When rubidium gold arsenide (Rb3Au3As2) in R-3m, no. 166 is calculated with r2SCAN+rVV10 shifted to the HSE06 gap, the refractive index for 589 nm light polarised normal to the c axis is 3.71 and the refractive index nc at 589 nm is 3.13.
When holes in silver zinc aluminum telluride (AgZn2AlTe4) in I-42m, no. 121 is calculated with r2SCAN+SOC, the Seebeck coefficient α for a doping density of 1e+18/cm³ at room temperature is 448 uV/K, the Seebeck coefficient α for a doping density of 1e+19/cm³ at room temperature is 263 uV/K, the Seebeck coefficient α for a doping density of 1e+20/cm³ at room temperature is 112 uV/K and the Seebeck coefficient α for a doping density of 1e+21/cm³ at room temperature is 36 uV/K.
We ran r2SCAN+U on calcium manganese plutonium oxide (Ca2MnPuO6) in R-3, no. 148 and found that its electron band mass is 1.70 m_0.
We ran HSEsol on Cu12Nb4Te15Se in R3m and found that its theoretical Eg (with SOC) is 1.41 eV, its mass per unit volume is 6.34 g cm⁻³ and its E_hull (compound itself excluded from the hull) is 0 meV atom⁻¹.
We ran r2SCAN+rVV10 on magnesium beryllium chloride (Mg2BeCl6) in C2/c, no. 15 and found that its m* of holes at 14° from the normal to (100) is 4.1 m_0, its hole mass along the b-axis is 7.5 m_0 and its effective hole mass along a direction tilted 14° from the c axis is 9.5 m_0.
When a neutral O vacancy defect (Vac_O) in Ti2(SO4)3 in P-1, no. 2 (site 2i at 0.12 0.89 0.76, O-rich) is calculated with r2SCAN+U, the change in total magnetization is 0.0 μ_B.
When intermetallic GdPt in Pnma, no. 62 is calculated with r2SCAN0, the a-axis lattice constant is 7.141 Å, the b-axis length is 4.534 Å and the unit-cell parameter c is 5.595 Å. When it is measured, a = 7.164, b = 4.458, c = 5.574 Å (diffraction, on the paper's own axes).
We ran r2SCAN on Hf4Pt3Ag in Pm and found that its mass per unit volume is 15.41 g cm⁻³, its average nearest-neighbour interatomic distance is 2.759 Å, its a-axis lattice constant is 5.469 Å, its b-axis length is 4.323 Å, its unit-cell parameter c is 6.764 Å and its lattice parameter β (conventional cell) is 108.5 degrees.
We ran r2SCAN+U on ilmenite-type CoMnO3 (at 300 K) and found that its frequency at 50% cumulative lattice thermal conductivity is 90 cm-1 and its frequency at 90% cumulative lattice thermal conductivity is 206 cm-1.
When K2Pd(SO4)2 in P-1, no. 2 (at 300 K) is calculated with r2SCAN, the median group speed of heat-carrying modes in the direction of poorest heat conduction is 1.2 km/s.
When indium iodide (InI2) in Pnna, no. 52 is calculated with r2SCANh, the ion-clamped dielectric constant is 4.39, the lowest Γ-point optical vibrational wavenumber is 15 cm-1 and the maximum zone-center phonon frequency with LO-TO splitting is 199 cm-1.
When Na2CoSe2 in Ibam (spins parallel) is calculated with r2SCAN (remark: doubtful: the cell isn't fully relaxed), the volume is 22.1 Å³ per atom.